Q: What does an estimate of Ce³⁺'s light (PBEsol ΔSCF and a learned potential's force constants) give for KGd3S4F2 (space group P-3m1)?
A: The estimated ΔE_Stokes(Ce³⁺) is 0.41 eV and the predicted full width at half maximum of each of the two Ce³⁺ emission sub-bands at 300 K is 250 meV.